DFT results

CsHgNbTe$_4$ in I-4 by HSE06 → calculated smallest direct band-gap energy E$_g$,dir 1.98 eV
NaCuO$_2$ (sodium cuprate(III)) in Cmcm by HSE06 → calculated smallest direct band-gap energy E$_g$,dir 2.86 eV
MgMnO3 in R-3 by r2SCAN+U → calculated smallest direct band-gap energy E$_g$,dir 2.69 eV
BaFe$_2$SbO$_6$ in P2$_1$/m by r²SCAN → calculated smallest direct band-gap energy E$_g$,dir 0.71 eV
monoclinic calcium ferrate(IV) by HSE06 → calculated smallest direct band-gap energy E$_g$,dir 1.55 eV, volumetric mass density 4.51 g/cm3
Ba$_2$ZrTiO$_6$ in Amm2 by HSE06 → calculated smallest direct band-gap energy E$_g$,dir 4.69 eV
RhSbS in P2$_1$3 by HSE06 → calculated smallest direct band-gap energy E$_g$,dir 1.82 eV
SrZnF$_4$ in Cmc2$_1$ by HSE06 → calculated smallest direct band-gap energy E$_g$,dir 7.15 eV
PtTcCl$_6$ in C2/m by r2SCAN+rVV10 → calculated smallest direct band-gap energy E$_g$,dir 1.10 eV
K2CuBi in Cmcm by HSE06 → calculated smallest direct band-gap energy E$_g$,dir 1.62 eV
AgHgScI$_6$ in P312 by HSE06 → calculated smallest direct band-gap energy E$_g$,dir 1.82 eV
BaGaO(BO$_3$) in P3 by PBE0 → calculated smallest direct band-gap energy E$_g$,dir 6.31 eV, volumetric mass density 4.58 g/cm3
Li$_2$TiGeO$_5$ in P-1 by HSE06 → calculated smallest direct band-gap energy E$_g$,dir 4.66 eV
Gd2ZnSeS3 in Pc by PBE → calculated smallest direct band-gap energy E$_g$,dir 1.25 eV
cesium hexaiodostannate double perovskite by HSE06 → calculated smallest direct band-gap energy E$_g$,dir 0.77 eV
Sr$_2$Lu$_2$O$_5$ in Cmcm by r2SCANh → calculated smallest direct band-gap energy E$_g$,dir 4.71 eV, volumetric mass density 7.54 g/cm3, energy relative to competing phases 54 meV per atom
trigonal magnesium arsenide by HSE06 → calculated smallest direct band-gap energy E$_g$,dir 1.69 eV, volumetric mass density 3.49 g/cm3; vs measured: Mg3As2 (cubic, Ia-3): band gap = 2.6 eV; Mg3As2 (phase not stated): density = 3.148 g/cm³ (298 K, cubic)
inverse trirutile Cr2WO6 in P42/mnm by r2SCAN+U → calculated smallest direct band-gap energy E$_g$,dir 2.01 eV
Cs2MoF4 in P4/mmm by r2SCAN+U → calculated smallest direct band-gap energy E$_g$,dir 2.61 eV
RbB2F7 in Cm by r2SCAN0 → calculated smallest direct band-gap energy E$_g$,dir 11.57 eV, volumetric mass density 2.51 g/cm3, energy relative to competing phases 13 meV per atom
Tl$_2$GeTe$_5$ in P4/mbm by HSE06 → calculated smallest direct band-gap energy E$_g$,dir 0.20 eV; vs measured: band gap = 0.17 eV (Seebeck curve shape)
CsRb3O2 in R-3m by HSE06 → calculated smallest direct band-gap energy E$_g$,dir 1.96 eV, volumetric mass density 3.68 g/cm3, energy relative to competing phases 12 meV per atom
Ca$_2$CuZn$_2$P$_3$ in P6$_3$/mmc by r²SCAN → calculated smallest direct band-gap energy E$_g$,dir 0.74 eV
ScTeI in Pmmn by HSE06 → calculated smallest direct band-gap energy E$_g$,dir 1.43 eV
VI3 in P63/mcm by r2SCAN+U+rVV10 → calculated smallest direct band-gap energy E$_g$,dir 0.60 eV
K$_2$Te$_3$ (potassium tritelluride) in Immm by HSE06 → calculated smallest direct band-gap energy E$_g$,dir 1.32 eV
Al(CO$_3$)(OH) in Cc by HSE06 → calculated smallest direct band-gap energy E$_g$,dir 7.32 eV
C2NS2Br3 in Cm by r2SCAN+D4 → calculated smallest direct band-gap energy E$_g$,dir 1.58 eV
LiFe4PdO8 in C2/m by r2SCAN+U → calculated smallest direct band-gap energy E$_g$,dir 0.97 eV
Ag2HgI4 in P-42m by r²SCAN → calculated smallest direct band-gap energy E$_g$,dir 1.44 eV; vs measured: Ag2HgI4 (I-4): band gap = 2.45 eV (nanostructure, diffuse reflectance)
Na5CuO2(CO3) in Pmm2 by HSE06 → calculated smallest direct band-gap energy E$_g$,dir 3.17 eV, volumetric mass density 2.49 g/cm3, energy relative to competing phases 20 meV per atom
SrPbAlNbO$_6$ in Imm2 by HSE06 → calculated smallest direct band-gap energy E$_g$,dir 0.53 eV